DFT (r2SCAN) gives NpFeSi in Pnma a formation energy of -0.44 eV per atom.

a learned potential, on a structure that the potential relaxed and DFT didn't predicts that lutetium oxychloride in P4/nmm has a volume by a learned potential, on a structure that it relaxed and DFT didn't of 15.75 Å³ per atom, a formation energy by a learned potential, on a structure that it relaxed and DFT didn't of -3.433 eV per atom and an energy above rivals by a learned potential, on a structure that it relaxed and DFT didn't of 57 meV per atom. In experiments on LuOCl (R-3m), the formation enthalpy is -976.9 kJ/mol (powder, average of published experimental values).

r2SCAN+rVV10 predicts that LiThI4 in P-1 has a computed band gap of 0.00 eV.

r2SCAN, averaged at 300 K predicts that SrMg2N2 in P-3m1 has a mean hole mass of 1.29 mₑ.

DFT (r2SCAN) gives Pa3ZrS4 in R-3m (remark: the magnetic order is undecided) a largest atomic moment of 0.21 μB, a magnetisation of 0.03 T, a size of the spin polarisation at Fermi level of 5 % and a lead of parallel spins over the best other order of 0.1 meV per magnetic atom.

r2SCAN+rVV10 predicts that cubic lead fluoride has a volume of 17.1 Å³ per atom. Experimentally, it has a volume of 18.02 Å³/atom (diffraction).

hybrid DFT (HSE06) gives CsBiSnSe3 in P3m1 a computed band gap of 0.95 eV.

r2SCAN+rVV10 predicts that LaAl2Si2 in P-3m1 has a computed band gap of 0.00 eV.

r2SCAN+rVV10 gives SrNi2Si in Pmmn a formation energy of -0.50 eV per atom.

DFT (PBEsol) predicts that MgZnO2 in P-6m2 (-2% uniaxial strain along [1-100]) (remark: without LO-TO splitting) has a highest zone-center phonon frequency of 522 cm⁻¹.

hybrid DFT (HSE06) predicts that Li2NiFe3F12 in P2 has a formation energy of -2.71 eV per atom.

DFT (r2SCAN) predicts that CeCoCu in Cmcm has a largest atomic moment of 0.58 μB, a magnetisation of 0.02 T and a size of the spin polarisation at Fermi level of 23 %.

hybrid DFT (HSE06) predicts that K2ZrS2F2 in C2/m has a computed least direct gap of 2.71 eV.

DFT (LDA) predicts that rock-salt calcium sulfide in Fm-3m has a computed smallest direct gap of 2.881 eV. As measured, it has a smallest direct gap of 5.3 eV.

G0W0 with the Bethe-Salpeter equation (from r2SCAN) gives niobium oxyphosphate in C2 an energy of the lowest direct exciton by G0W0 and the Bethe-Salpeter equation of 4.55 eV and a computed binding energy of the exciton that the optical gap counts of 1.01 eV.

PET-OMAD-S (machine-learned potential) gives C15 CaIr2 in Fd-3m (remark: without LO-TO splitting) a highest zone-center phonon frequency of 229 cm⁻¹.